First-principles data

r²SCAN gives Ir₆Sn₅SiB (space group P-62m) a magnetic moment of 0.00 μB per atom.

r²SCAN gives NaCa₂SiN₃ (space group C2/m) a density of 3.09 g/cm³ and a cohesive energy of 4.59 eV/atom.

r2SCAN+rVV10 predicts that Ba₂AuSbO₃ (space group P3m1) has a volume of 26.6 Å³ per atom.

GGA-PBE gives a (001) thin film of tantalum monocarbide (thickness: approx. 11 Å) a lattice constant a of 3.164 Å, a mean distance to the nearest neighbour of 2.187 Å and a height between the outermost atoms of 9.096 Å.

HSE06@PBE predicts that Sr₂HgN₂ (space group I4/mmm) has a calculated smallest direct gap of 1.866 eV.

HSEsol predicts that Ba2AgIO6 (space group R-3) has a volume of 14.8 Å³ per atom.

r2SCAN+rVV10 predicts that 1T'-tantalum ditelluride (space group C2/m) has a share of sunlight that a flat surface absorbs of 56 %, a plasmonic quality −ε1/ε2 at 633 nm of 0.00, a reflectance at 633 nm of 42 %, a transmittance of daylight through a film 10 nm thick of 38 % and a contrast of the reflectance between polarisations at 633 nm of 18 points.

In experiments on CdIn2S4 (Fd-3m), the density is 4.934 g/cm³ (spinel, X-ray density). r²SCAN gives CdIn2S4 (space group Fd-3m) a density of 4.80 g/cm³, an energy above competing phases of -35 meV/atom and a cohesive energy of 3.34 eV/atom.

PET-OMAD-S (machine-learned potential) gives WV₂ (space group Fd-3m) a lowest optical phonon at the zone centre (negative if imaginary) of 148.1 cm⁻¹.

HSE06@PBE predicts that the (010) surface of Ga5AlAs6 (space group Cm) (6.1 Å film) has a surface ionization energy of 5.48 eV.

GGA-PBE predicts that a two-dimensional crystal of VTeSe has a largest spin moment on one atom of 0.862 μB.

GGA-PBEsol gives SrMgIn₈ (space group P4/m) a magnetic moment of 0.00 μB per atom.

Experimentally, WSBr4 (P21/c) has a density of 5.06 g/cm³ (single crystal, X-ray density, X-ray diffraction). GGA-PBE gives tungsten thiotetrabromide (space group P-1) a density of 3.48 g/cm³, an energy above competing phases of 3 meV/atom and a cohesive energy of 3.34 eV/atom.

r²SCAN predicts that LiCaMgSiN₃ (space group C2/m) has a formation energy of -1.20 eV per atom.

r2SCAN+U predicts that MnO(SeO₄) (space group C2/c) has a largest atomic moment of 2.31 μB, a magnetisation of 0.00 T and a lead of parallel spins over the best other order of -63 meV per magnetic atom.

MS2 gives ScLuO₃ (space group P3m1) ((0001) plane strained biaxially by +2.4%) a calculated smallest direct gap of 4.175 eV.

HSE predicts that CsBa₂Ta₃O₁₀ (space group P4/mmm) has a calculated least direct gap of 3.81 eV.

r²SCAN predicts that EuYbBe2Si2 (space group P-3m1) has a density of 5.94 g/cm³, a cohesive energy of 4.02 eV/atom and a states at Fermi level of 1.14 per eV per atom.

In experiments on K2Te (Fm-3m), the volume is 46.50 Å³/atom (diffraction). PBE+D3 predicts that antifluorite potassium telluride has a volume of 45.1 Å³ per atom.

r²SCAN predicts that Th₂Si (space group I4/mcm) has an energy above competing phases of 15 meV/atom and a states at Fermi level of 0.58 per eV per atom.

vdW-DF-cx gives an AgPS₃(1 1 0) slab (space group C2/m) (thickness t = 5.7 Å) a surface ionization energy of 5.55 eV.

PET-OMat-S+D3(BJ) (machine-learned potential) predicts that a two-dimensional crystal of AgInCl₄ (space group C2/m) (1-layer slab) has a cleavage energy of 0.20 J/m².

GGA-PBE gives ordered AlP₀.₅As₀.₅ (space group P-4m2) a calculated band gap of 1.31 eV.

HSE gives LaScN₂ (space group P4/nmm) a calculated least direct gap of 0.92 eV, a density of 5.66 g/cm³ and an energy above competing phases of 164 meV/atom.

r²SCAN gives GdTi₃Te₆ (space group R-3) a volume of 29.2 Å³ per atom.

GGA-PBEsol predicts that NiCuRu (space group P3m1) has a bulk modulus of 235 GPa.

GGA-PBEsol predicts that ordered Hf₀.₅Zr₀.₅N (space group P4/mmm) has a lowest optical phonon at the zone centre (negative if imaginary) of 176.7 cm⁻¹, a resistivity from phonons at 300 K (in the basal plane) of 11.20 μΩ cm, a resistivity from phonons at 300 K (along c) of 10.97 μΩ cm, an electron-phonon coupling constant λ of 0.696 and an electrons' mean free path at 300 K of 6.094 nm.

r²SCAN predicts that B2 ScRu has a density of states within about 0.2 eV of the Fermi level of 0.796 states/eV per atom, a mean Fermi velocity of 5.887 10⁵ m/s, a Drude plasma energy (mean over directions) of 7.606 eV and a resistivity times mean free path, ρλ (mean over directions) of 6.510 10⁻¹⁶ Ω m².

PET-MAD corrected by r2SCAN, by classical dynamics gives KPbBiF₆ (space group Imm2) (element: F, temperature: 800, vacancies: 0) a log10 of F's tracer diffusion coefficient (or its upper limit) at 800 K in the perfect crystal, in dynamics under a potential corrected by DFT of -4.92 cm²/s, a log ionic conductivity of F (or its upper limit) at 800 K in the perfect crystal of 0.11 log₁₀ of S/cm and an activation energy of F's diffusion in the perfect crystal, in dynamics under a potential corrected by DFT of 0.27 eV.

r²SCAN predicts that Zr5Ge4 (space group P63/mcm) has a volume of 19.1 Å³ per atom.

r2SCAN+rVV10 gives Ge3(BO3)2 (space group R-3c) a mean mass of the heavier carrier of 3.09 mₑ and a ratio of the heavier carrier's mean mass to the lighter one's of 1.09.

As measured, unstrained Ag (Fm-3m) has a plasma energy of 9 eV, a plasma energy of 9.2 eV (Drude fit with constant interband permittivity) and a plasma energy of 9 eV (approximate, Drude plasma energy). GGA-PBEsol gives face-centered cubic elemental silver (under biaxial strain of -3% in the (001) plane, other dimensions fixed) a density of states within about 0.2 eV of the Fermi level of 0.252 states/eV per atom, a mean Fermi velocity of 14.46 10⁵ m/s, a Drude plasma energy (mean over directions) of 9.450 eV, a Drude plasma energy (in the basal plane) of 9.449 eV, a Drude plasma energy (along c) of 9.453 eV and a resistivity times mean free path, ρλ (mean over directions) of 8.064 10⁻¹⁶ Ω m².